Calculated properties

[DFT-PBEsol] Mg2Ag2SbAs [P-4m2]: polycrystalline longitudinal elastic wave velocity v_l = 3.889 km/s, aggregate shear-wave velocity V_S = 1.575 km/s, Debye characteristic temperature from elastic data = 191.8 K
[DFT (LDA)] rock-salt PbSe [Fm-3m]: polycrystalline longitudinal elastic wave velocity v_l = 3.441 km/s, aggregate shear-wave velocity V_S = 1.936 km/s, Debye characteristic temperature from elastic data = 210.6 K; vs lab value: longitudinal speed of sound 3200 m/s, or 3.2 km/s (300 K, ultrasonic pulse-echo), transverse speed of sound 1760 m/s, or 1.76 km/s (NaCl type), Debye temperature 153 K (rock salt, ceramic, calorimetric, low-temperature heat capacity)
[DFT-PBEsol] ordered BaTe0.25Se0.75 [Pm-3m]: polycrystalline longitudinal elastic wave velocity v_l = 3.579 km/s, aggregate shear-wave velocity V_S = 2.033 km/s, Debye characteristic temperature from elastic data = 202.0 K
[DFT-PBEsol] rock-salt ZnTe [Fm-3m]: polycrystalline longitudinal elastic wave velocity v_l = 3.759 km/s, aggregate shear-wave velocity V_S = 1.922 km/s, Debye characteristic temperature from elastic data = 226.5 K; vs lab value: ZnTe (F-43m): longitudinal speed of sound 3.8 km/s (298 K); ZnTe (phase not stated): Debye temperature 220 K (calorimetric, T to 0 limit, from fit to heat capacity data)
[PET-OMAD-S (machine-learned potential)] rock-salt ScAs, external pressure of 5 GPa: polycrystalline longitudinal elastic wave velocity v_l = 5.780 km/s, aggregate shear-wave velocity V_S = 3.240 km/s, Debye characteristic temperature from elastic data = 403.6 K
[PET-OMAD-S (machine-learned potential)] Mo [Im-3m]: polycrystalline longitudinal elastic wave velocity v_l = 6.060 km/s, aggregate shear-wave velocity V_S = 2.981 km/s, Debye characteristic temperature from elastic data = 401.1 K; vs lab value: longitudinal speed of sound 6475 m/s (293 K), transverse speed of sound 3500 m/s (polycrystal), Debye temperature 375 K (average value)
[PET-OMAD-S (machine-learned potential)] half-Heusler HfPdSn [F-43m]: polycrystalline longitudinal elastic wave velocity v_l = 4.353 km/s, aggregate shear-wave velocity V_S = 2.193 km/s, Debye characteristic temperature from elastic data = 266.9 K
[PET-OMAD-S (machine-learned potential)] HfPd2Ga [Fm-3m]: polycrystalline longitudinal elastic wave velocity v_l = 3.852 km/s, aggregate shear-wave velocity V_S = 1.115 km/s, Debye characteristic temperature from elastic data = 150.4 K
[PET-OMAD-S (machine-learned potential)] SiC7 [P-43m]: polycrystalline longitudinal elastic wave velocity v_l = 14.79 km/s, aggregate shear-wave velocity V_S = 9.512 km/s, Debye characteristic temperature from elastic data = 1642 K
[DFT-PBEsol] antifluorite Li2Te: polycrystalline longitudinal elastic wave velocity v_l = 3.864 km/s, aggregate shear-wave velocity V_S = 2.317 km/s, Debye characteristic temperature from elastic data = 271.0 K
[DFT-PBEsol] ordered Ga0.5Al0.5P [P-4m2], biaxially strained by +3.6% in the (110) plane: polycrystalline longitudinal elastic wave velocity v_l = 6.596 km/s, aggregate shear-wave velocity V_S = 3.882 km/s, Debye characteristic temperature from elastic data = 464.6 K
[DFT-PBEsol] ordered InSb0.25P0.75 [P-43m]: polycrystalline longitudinal elastic wave velocity v_l = 4.330 km/s, aggregate shear-wave velocity V_S = 2.329 km/s, Debye characteristic temperature from elastic data = 256.4 K
[DFT-PBEsol] BaS3 [P-421m], biaxially strained by -3% in the (110) plane: polycrystalline longitudinal elastic wave velocity v_l = 4.633 km/s, aggregate shear-wave velocity V_S = 2.664 km/s, Debye characteristic temperature from elastic data = 311.2 K
[PET-OMAD-S (machine-learned potential)] ScAuSi [F-43m]: polycrystalline longitudinal elastic wave velocity v_l = 4.820 km/s, aggregate shear-wave velocity V_S = 2.380 km/s, Debye characteristic temperature from elastic data = 297.6 K
[DFT-PBEsol] ordered Al0.25In0.75P [P-43m]: polycrystalline longitudinal elastic wave velocity v_l = 5.264 km/s, aggregate shear-wave velocity V_S = 2.867 km/s, Debye characteristic temperature from elastic data = 330.0 K
[DFT-PBEsol] ordered Mg0.5Zn0.5O [P-6m2], biaxially strained by -3% in the (0001) plane: polycrystalline longitudinal elastic wave velocity v_l = 6.910 km/s, aggregate shear-wave velocity V_S = 3.174 km/s, Debye characteristic temperature from elastic data = 481.3 K